Ba2Au4Ga3Si (space group P-4m2, #115); r2SCAN; cell volume per atom 22.5 Å³/atom
NbCrPt6 (space group P4/mmm, #123); r2SCAN; cell volume per atom 15.3 Å³/atom
PrCrGe3 (space group P63/mmc); r2SCAN; cell volume per atom 19.5 Å³/atom; vs observed: volume 18.63 Å³/atom (295 K, diffraction)
Ge3Se2S (space group Amm2, #38), +1.6% biaxial strain in the (001) plane; r²SCAN+rVV10; cell volume per atom 23.5 Å³/atom
Ba3Mg2Zn (space group P4/mmm, #123); AM05; cell volume per atom 35.5 Å³/atom
C11H14N3O5P (space group P-1, #2); r²SCAN+rVV10; cell volume per atom 9.4 Å³/atom
AcGaAlH (space group P3m1); r2SCAN; cell volume per atom 19.9 Å³/atom
Ba4CaCu2O6(CO3) (space group Amm2, #38); r2SCAN; cell volume per atom 16.0 Å³/atom
MgSi0.5Ge0.5P2 (space group I-42d), random alloy; r2SCAN; cell volume per atom 21.4 Å³/atom
orthorhombic PdSn; r2SCAN; cell volume per atom 19.5 Å³/atom; vs observed: volume 18.74 Å³/atom (diffraction)
orthorhombic lanthanum scandium oxide (space group Pnma, #62), +0.8% biaxial strain in the (001) plane; SCAN+rVV10; cell volume per atom 13.3 Å³/atom; vs observed: unstrained LaScO3 (Pnma): volume 13.31 Å³/atom (diffraction)
V2Pt3Zn (space group P4/mmm, #123), -0.75% uniaxial strain along [001]; r2SCAN; cell volume per atom 14.0 Å³/atom
MgIr2CoC (space group P4/mmm, #123); MACE-MPA-0 (machine-learned potential); cell volume per atom 12.6 Å³/atom
Li3NbS2Se2 (space group Cc), Cc order with 53% unlike pairs; PBEsol; cell volume per atom 28.7 Å³/atom
Li2C2 (dilithium acetylide) (space group Immm, #71); r2SCAN; cell volume per atom 11.7 Å³/atom; vs observed: volume 11.99 Å³/atom (diffraction)
Cd5ZnS2Te4 (space group P3m1); PBEsol; cell volume per atom 29.8 Å³/atom
CS2 (carbon disulphide) (space group P4_2/mnm, #136); HSE06+D3(BJ); cell volume per atom 26.3 Å³/atom
K3Ra2AmO6 (space group C2/m, #12); r2SCAN; cell volume per atom 20.0 Å³/atom
MnPdRhSe4 (space group Cm); r2SCAN; cell volume per atom 19.9 Å³/atom
BaSr2SnO (space group P4/mmm, #123); r²SCAN+rVV10; cell volume per atom 28.8 Å³/atom
Ru4Co5 (space group I4/mmm, #139); r2SCAN; cell volume per atom 12.2 Å³/atom
B0.933Cr0.067As (space group F-43m), random alloy; r2SCAN; cell volume per atom 14.2 Å³/atom
Na3TcF8 (space group Pm-3m); r2SCAN; cell volume per atom 11.8 Å³/atom
MoPd5Te (space group P4/mmm, #123); PBEsol; cell volume per atom 16.8 Å³/atom
BeCd2Hg2S5 (space group P1, #1); HSE06; cell volume per atom 22.9 Å³/atom
MnCoAl (space group P4mm, #99); r2SCAN; cell volume per atom 12.2 Å³/atom
Ca3CoO (space group Pm-3m, #221), spins parallel; PBEsol; cell volume per atom 20.4 Å³/atom
α-AlF3 (space group R-3c); r2SCAN; cell volume per atom 10.7 Å³/atom; vs observed: volume 10.92 Å³/atom (diffraction)
La7CrTi8Sb8O48 (space group P312); r²SCANh; cell volume per atom 13.0 Å³/atom
Na5LiB6O12 (space group C2); r2SCAN; cell volume per atom 10.5 Å³/atom
Cs3OsF7 (space group P4/mbm, #127); r2SCAN; cell volume per atom 20.7 Å³/atom
RuNi8 (space group I4/mmm, #139); r2SCAN; cell volume per atom 11.0 Å³/atom